Computed values

[r2SCAN+rVV10] C₄H₈BNaO₄ (space group C2/c): V/N = 9 Å3/atom [measured: volume 9.01 Å³/atom (113 K, diffraction)]
[r2SCAN+rVV10 with HSE06 band edges] SnO/ZrNI bilayer: conduction band lineup (top layer measured from the bottom layer) = 2.08 eV
[r2SCAN with HSE06 band edges] CdBeS₂ (space group I-42d), V_Cd, Δμ at the growth limit of lowest defect ΔHf (remark: further charges may be stable): ΔHf (EF = E_VBM + Eg/2) = 1.09 eV
[DFT-r2SCAN] Sc₂GeO₅ (space group C2/c), +2% axial strain along [010] at fixed cross-section: strain energy Es = 3.954 meV atom⁻¹, stress along the uniaxial loading direction (positive for tension) = 4.921 GPa